DFT results

formula & space group & system & theory & cell volume per atom [A^3/atom] & measured \\
\hline
wurtzite AlN & - & +1.5% strain applied along the [11-20] axis & PET-MAD-S 1.6 (machine-learned potential) & 10 & unstrained AlN (P63mc): volume 10.43 Å³/atom (diffraction) \\
LuCuS2 & Pnma, no. 62 & - & HSE06 & 20 & volume 20.06 Å³/atom (diffraction) \\
SnOBr2 & Immm, no. 71 & - & r2SCAN+rVV10 & 24 & - \\
BaTm2O4 & P21/m & - & PBE & 18 & - \\
Cs4AgCl5 & Amm2, no. 38 & - & r2SCAN+rVV10 & 32 & - \\
Li & Im-3m, no. 229 & under 1 GPa & r2SCAN & 20 & Li (Im-3m) at ambient pressure: volume 21.61 Å³/atom (293 K, diffraction) \\
alpha-Sn & - & +1% strain applied along the [111] axis & r2SCAN & 36 & unstrained Sn (Fd-3m): volume 34.19 Å³/atom (diffraction) \\
Fe6Pd6Pt & R-3, no. 148 & - & PBE & 14 & - \\